We ran r²SCAN on orthorhombic BaAg₇Al₅ [Imm2, No. 44] and found that its second-order elastic constant C44 is 29.9 GPa, its second-order elastic constant C55 is 17.4 GPa and its second-order elastic constant C66 is 17.9 GPa. When tetragonal MnFe₅Al₆ [P4/mmm, No. 123] (+2.25% shear strain between [110] and [001]) is calculated with GGA-PBEsol, the N(E) within ~0.4 eV of EF is 1.081 states/eV per atom, the spin polarisation in the vicinity of the Fermi level is -58.53 %, the highest spin moment of any atom is 2.085 μB, the strain-induced change in total energy is 2.778 meV atom⁻¹ and the shear component of the stress tensor is 3.345 GPa. When MgMnTe2 [I-42d] is calculated with r2SCAN, with PBEsol+U's ε∞, the static k value is 8.4. We ran r²SCAN on tetragonal ordered Ta₀.₈Nb₀.₂ [I4/m, No. 87] and found that its abs. cross section per particle volume (small sphere in water, 400–700 nm) is 18 μm²/μm³ and its abs. cross section per particle volume (small sphere in water, 700–1350 nm) is 3.8 μm²/μm³. We ran r2SCAN+rVV10 on tetragonal Th₂Hg [I4/mcm, No. 140] and found that its average volume per atom is 29.3 Å³ per atom. In the lab, Th2Hg (I4/mcm) shows a volume of 29.13 Å³/atom (diffraction). When an oxygen substitutional on antimony in rhombohedral CdGa₄Sb₄Se [R3m, No. 160] (site 3a at 0 0 0.95) is calculated with r2SCAN+rVV10 with HSE06 band edges, the charge-state transition level (+/-) referenced to the VBM is 0.41 eV and the charge-state transition level (+/-) under the CBM is 0.39 eV. When tetragonal La₂MgZn₃Ge₄ [P4̄m2, No. 115] is calculated with r²SCAN, the wavelength at the reflectance minimum is 720 nm and the dip reflectivity R_dip is 53 %. We ran HSE on the (100) surface plane of monoclinic Ba₈Au₂P [C2/m, No. 12] (19.9 Å film) and found that its work function Φ is 2.38 eV. When trigonal Rb₃Sb₂Br₉ [P3̄m1, No. 164] is calculated with vdW-DF-cx, the E_form is -1.16 eV atom⁻¹. We ran r2SCAN with HSE06 band edges on a nitrogen substitutional on sulfur in tetragonal Ag₂MgSiS₄ [I4̄, No. 82] (in the growth that favours it most) (remark: further charges may be stable) and found that its defect formation energy of the +1 charge state for EF at the valence band edge is 3.56 eV, its defect formation energy of the 0 charge state for EF at the valence band edge is 2.98 eV and its defect formation energy of the -1 charge state for EF at the valence band edge is 3.79 eV. When tetragonal MgIn₂Ga₉ [P4/mmm, No. 123] is calculated with r²SCAN, the DOS(EF) is 0.40 per eV per atom. When an arsenic substitutional on sulfur in monoclinic Cs₂Ba₃Cu₂Sb₂S₁₀ [C2/m, No. 12] (site 8j at 0.06 0.14 0.74) is calculated with r2SCAN+rVV10 with HSE06 band edges (remark: further charges may be stable), the charge-state transition level (+/0) referenced to the VBM is 0.61 eV, the charge-state transition level (+/0) under the CBM is 1.80 eV, the charge-state transition level (0/-) referenced to the VBM is 1.29 eV and the charge-state transition level (0/-) under the CBM is 1.12 eV. We ran r2SCAN + spin-orbit coupling on triclinic KSn₂VF₈ [P1̄, No. 2] and found that its total spin magnetisation (μ₀M_spin) is 0.13 T. When CdHg2ZnTe4 [P3m1] is calculated with HSE, the average electron effective mass is 0.05 m_0. We ran LAK on orthorhombic H₄Hg₂N₂BrCl [Pmm2, No. 25] (+1.2% biaxial strain in the (001) plane) and found that its calculated band gap is 2.64 eV. We ran G₀W₀@r2SCAN (with r2SCAN's spin-orbit coupling added) on monoclinic HgAu₂SiSe₃S [Cm, No. 8] and found that its calculated min. direct gap (G0W0, incl. SOC) is 1.32 eV and its calculated difference between the direct and fundamental band gaps (G0W0+SOC) is 0.00 eV.